First-principles data

Ta2RhAu [I4/mmm]
functional: r2SCAN
states at the Fermi level per eV per atom of its element (Ta 5d): 0.73
states at the Fermi level per eV per atom of its element (Rh 4d): 0.57
states at the Fermi level per eV per atom of its element (Au 5d): 0.14

antiperovskite La₃PbC
functional: r2SCAN
energy of formation: -0.58 eV per atom

baddeleyite TiO₂, +4.5% [100]/[010] shear strain
functional: PBEsol
static permittivity: 27.6
lab value: unstrained TiO2 (phase not stated): static permittivity 104 (ceramic, at 3 GHz)

Au2 Bi8 Rh1 [C2/m, monoclinic]
functional: r²SCAN+rVV10
plasma frequency: 3.43 eV
rms Fermi velocity: 5.30 ×10⁵ m/s
resistivity times mean free path: 23.8 ×10⁻¹⁶ Ω m²
lowest plasma frequency: 3.20 eV
highest plasma frequency: 3.69 eV
resistivity times mean free path along best axis: 21.5 ×10⁻¹⁶ Ω m²

Ba1 Ni2 P2 Y1 [P3̄m1, trigonal]
functional: r2SCAN
remark: metallic, and in good metals electrons carry most of the heat
bulk over shear modulus: 2.00
longitudinal sound speed: 5.31 km/s
transverse sound speed: 2.91 km/s
mean sound speed: 3.25 km/s
Debye temperature: 361 K
minimum lattice thermal conductivity: 0.86 W/(m K)

Hg1 Np2 O9 Rb3 [P3̄m1, trigonal]
functional: r²SCAN shifted to the HSE06 gap
refractive index at 589 nm (across c): 2.27
refractive index at 589 nm (along c): 2.28

ordered Cd₀.₇₅Zn₀.₂₅S [P4̄3m, cubic], Li substituting for Zn
functional: r²SCAN with HSE06 band edges
emission width at 300 K (electron capture at charge 0): 0.46 eV

Ca1 Cu1 F6 [R3̄, rhombohedral], (0001) biaxial strain, ε = +0.8%
functional: PBEsol
net moment: 0.12 μB per atom

Ni5 Pr1 [P6/mmm, hexagonal]
functional: PBE+D3
remark: 4f moments left out
spin moment of Ni: 0.37 μB

Ag1 As1 F6 Se3 [C2/m, monoclinic]
functional: r²SCAN+SOC
r2SCAN gap with the coupling: 1.89 eV

Ga1 La2 Ni16 [R3m, rhombohedral]
functional: r2SCAN
density: 8.73 g/cm³
energy above competing phases: 36 meV/atom
cohesive energy: 4.65 eV/atom
states at Fermi level: 1.03 per eV per atom

F6 Li1 Mg1 W1 [P3̄1c, trigonal]
functional: r²SCAN+U shifted to the HSE06 gap
refractive index at long wavelengths: 1.54
electronic permittivity: 2.38
refractive index at 589 nm: 1.56
birefringence at long wavelengths: 0.020
birefringence at 589 nm: 0.020
Abbe number: 66

Co1 Ni3 [Cmmm, orthorhombic]
functional: r2SCAN
site moments (Co): 1.98 μB
lab value: Co1 Ni3 (alloy, Fm-3m): ordered moment 1.9 μB (for Co, neutron diffuse scattering)

P6 S18 Zn4 [C2/m, monoclinic]
functional: r²SCAN and r²SCAN+rVV10
highest polar longitudinal frequency: 640 cm-1

TiC on InAlP2(001)
functional: r²SCAN with HSE06 band edges
remark: this method failed a lab check: a barrier's change between two contacts on one III–V crystal; this method failed a lab check: a barrier's change between two nitrides or other such compounds on Si or Ge
electron barrier: 0.90 eV
hole barrier: 1.33 eV

Ge4 Hf1 Mn3 Nb1 [Fmm2, orthorhombic]
functional: PBEsol+DMFT
largest lasting moment of a d shell in the paramagnet: 1.757 μB
largest instantaneous moment of a d shell: 2.517 μB

Cu2 Na1 O2 [Pnma, orthorhombic]
functional: r2SCAN
elastic constant (C11): 143 GPa
elastic constant (C12): 55.1 GPa
elastic constant (C13): 47.4 GPa
elastic constant (C22): 216 GPa
elastic constant (C23): 36.0 GPa
elastic constant (C33): 81.2 GPa

Ga4BP4Sb [R3m]
functional: r2SCAN
lattice constant a: 3.832 Å
lattice constant c: 47.40 Å
density: 4.425 g/cm³
mean distance to the nearest neighbour: 2.324 Å
shortest distance from Ga to its first shell of neighbours: 2.322 Å
longest distance from Ga to its first shell of neighbours: 2.502 Å

Cu1 F4 Sr1 [I4/mcm, tetragonal]
functional: r2SCAN
energy above hull: 0.0 meV/atom
cohesive energy: 4.59 eV/atom
density: 4.45 g/cm³

ordered GeTe₀.₂Se₀.₈ [C2/m, monoclinic]
functional: HSE06+SOC
hole mass in the heaviest direction: 0.069 m_e
hole density of states mass: 0.086 m_e
effective density of valence states at 300 K: 6.3e+17 per cm³

Cd1 Ge1 Sr1 [Pnma, orthorhombic]
functional: r²SCAN+SOC
remark: The undoped crystal's own electrons and holes change the coefficient by 10 μV/K or more up to 10²⁰ per cm³ at 300 K, up to 10²⁰ at 600 K and up to 10²¹ at 900 K, and the second set's often at heavier doping and lower temperature too. Those values, of which some even have their sign reversed, hang on the overlap, and on giving electrons and holes the same relaxation time. r2SCAN can close a real gap. HSE06 gives these bands no gap
undoped Seebeck coefficient (c, 300 K): -32 μV/K
undoped Seebeck coefficient (c, 600 K): -39 μV/K
undoped Seebeck coefficient (c, 900 K): -45 μV/K

Mg5 N8 Nb3 [R3̄m, rhombohedral]
functional: r2SCAN
colour CIELAB (L*): 59
colour CIELAB (a*): -2
colour CIELAB (b*): -5
colour CIELAB (C*): 5

Ag1 Sc2 Zn6 [P6/mmm, hexagonal]
functional: r2SCAN
reflectance (450 nm): 49 %
reflectance (550 nm): 52 %
reflectance (633 nm): 58 %
reflectance (650 nm): 59 %

Si2SeS3 [Cm], N on S's site, site 2a at 0.62 0 0.32
functional: HSE06
remark: further charges may be stable
transition level above valence band (0/-1): 1.16 eV
transition level below conduction band (0/-1): 2.33 eV